Computed values

Compound & Space group & System & Theory & Remark & Result & experiment \\
\hline
HAlO2 & Pmn21 & - & PET-OMAD-S (machine-learned potential) & - & cell volume per atom 7 A^3/atom & volume = 7.05 Å³/atom (diffraction) \\
tetragonal Ta5ZnB2 (tantalum zinc boride) & I4/mcm & - & DFT (PBE) & - & theoretical density 14.31 g cm⁻³; decomposition energy ΔE_d (compound minus competing phases) 72 meV/atom; atomization energy per atom 7.16 eV atom⁻¹; N(E_F) 0.59 per eV per atom & - \\
zinc-blende InP & F-43m & -0.5% biaxial strain in the (001) plane & PET-MAD-S 1.6 (machine-learned potential) & - & total energy per atom referenced to zero strain 0.332 meV/atom; average in-plane stress (σ_xx + σ_yy)/2 (tensile > 0) -0.410 GPa & - \\
tetragonal GaPaTe (gallium protactinium telluride) & I4/mmm & - & DFT (PBEsol) & - & net magnetization 0.0 μB/atom & - \\
GaSb with 10^20.1 beryllium dopant atoms per cubic centimetre, synthesized at 700 °C with the anion share set to 0.83 & - & - & HSE (33% exact exchange) defect energies in mass action & in holes, at the solubility limit & log10 of the doping limit per cubic centimeter 20.22 & - \\
monoclinic Co2Ga2S5 (cobalt gallium sulfide) & C2 & - & r2SCAN meta-GGA & - & maximum altermagnetic spin splitting 0.39 eV; average AM spin splitting 0.049 eV; altermagnetic (AM) stabilisation energy ΔE = min(E_non-AM) − min(E_AM) 7.3 meV per magnetic atom & - \\
LiScO2 & I41/amd & - & r²SCAN+rVV10 & - & theoretical bandgap energy 4.5 eV & - \\
monoclinic Mn7ThO12 (manganese thorium oxide) & Pm & - & r2SCAN meta-GGA & - & maximum magnetic moment on an individual atom 4.20 μB; magnetization 0.50 T; abs(P(E_F)) 100 %; energy advantage of parallel spin alignment over the best alternative arrangement -28 meV per magnetic atom & - \\
diamond (C), doped with 10^19 cm⁻³ Be, grown at 1700 °C & - & - & VASP (PBEsol) & an upper limit & decimal logarithm of the compensation charge density in cm⁻³ 12 & - \\
periclase (MgO) & - & +1% biaxial strain in the (110) plane & r²SCAN+rVV10 & - & cell volume per atom 9 A^3/atom & unstrained MgO (Fm-3m): volume = 9.35 Å³/atom (300 K, diffraction) \\
triclinic Li2CoFe3O6 (lithium cobalt iron oxide) & P1 & - & r²SCAN+U & - & theoretical density 5.01 g cm⁻³; decomposition energy ΔE_d (compound minus competing phases) 32 meV/atom & - \\
LiSbO3 & Pnna & - & HSE06 hybrid DFT & - & theoretical E_g (direct) 4.28 eV & - \\
orthorhombic LiAlSe2 (lithium aluminum selenide) & Pna21 & - & HSE06 with spin-orbit coupling & - & theoretical bandgap energy 4.1 eV & band gap = 3.6 eV (powder, optical band gap) \\
orthorhombic Tl3SeBr & Cmc21 & - & r2SCAN meta-GGA & - & ΔH_f -0.6 eV atom⁻¹ & - \\
tetragonal RbO2 (rubidium oxide) & I4/mmm & - & DFT (PBEsol) & - & C13 4.80 GPa; C33 82.75 GPa; C44 0.86 GPa; Poisson's ratio (Voigt–Reuss–Hill average) 0.368 & - \\
Mg2ZnO3 & I4/mmm & - & rigid-ion Morse (force field) & - & cell volume per atom 9 A^3/atom & - \\
hexagonal intermetallic MoRu3 & P-6m2 & - & r2SCAN meta-GGA & - & ab-plane ρ × λ 5.237 10⁻¹⁶ Ω m²; product of resistivity and electron mean free path along the c direction 6.434 10⁻¹⁶ Ω m² & - \\
monoclinic SrNi3O6 (strontium nickel oxide) & P2/m & - & r2SCAN meta-GGA & - & energy advantage of parallel spin alignment over the best alternative arrangement -7 meV per magnetic atom & - \\
trigonal Ge7Si & P3m1 & +2% biaxial strain in the (0001) plane & DFT (PBEsol) & - & total energy per atom referenced to zero strain 8.889 meV/atom; average in-plane stress (σ_xx + σ_yy)/2 (tensile > 0) 3.001 GPa & - \\
hcp Ag & P63/mmc & started as hcp & DFT (PBE) & - & electronic DOS in a window of about ±0.2 eV centered on the Fermi energy 0.287 states/eV per atom & - \\
2H-SiC & P63mc & +2.4% uniaxial strain along [1-100], other dimensions held & DFT (PBEsol) & - & static dielectric constant 11 & unstrained SiC (3C and 6H): static permittivity = 9.7 \\
Na3RuO4 & P2/c & - & r2SCAN meta-GGA & - & ΔH_f -1.6 eV atom⁻¹ & - \\
ilmenite-type CuVO3 & R-3 & - & r2SCAN meta-GGA & - & theoretical density 5.47 g cm⁻³; decomposition energy ΔE_d (compound minus competing phases) -4 meV/atom; atomization energy per atom 5.33 eV atom⁻¹ & - \\
hexagonal YAuO2 (yttrium gold oxide) & P63/mmc & - & HSE06 hybrid DFT & - & cell volume per atom 16 A^3/atom & - \\
BeGaBS4 & I-4 & - & r2SCAN meta-GGA & - & ΔH_f -0.8 eV atom⁻¹ & - \\
orthorhombic PbIBr & Pnma & - & r²SCAN+rVV10 & - & cell volume per atom 33 A^3/atom & - \\
triclinic AgIr(PO4)2 & P-1 & - & HSE06 hybrid DFT & - & maximum magnetic moment on an individual atom 0.53 μB; magnetization 0.00 T; energy advantage of parallel spin alignment over the best alternative arrangement -16 meV per magnetic atom & - \\
monoclinic CrF2 (chromium fluoride) & P21/c & - & r²SCAN+U+rVV10 & - & theoretical density 4.06 g cm⁻³; decomposition energy ΔE_d (compound minus competing phases) 20 meV/atom & CrF2 (monoclinic, P21/c): density = 3.79 g/cm³ \\
HgS & P3121 & - & DFT (PBEsol) & - & lowest ω_opt(Γ) (< 0 if imaginary) -178.7 cm-1 & - \\
rhombohedral Cs4BeAs2 (cesium beryllium arsenide) & R-3m & - & r2SCAN meta-GGA & - & theoretical Kane energy at the minimum direct band gap 0.00 eV & - \\
Mn2CrSbO6 & R3 & - & r²SCAN+U & - & theoretical density 5.55 g cm⁻³; decomposition energy ΔE_d (compound minus competing phases) -8 meV/atom & - \\
monoclinic C2N4TeS & Pc & - & r²SCAN+D4 & - & ΔH_f 0.5 eV atom⁻¹ & - \\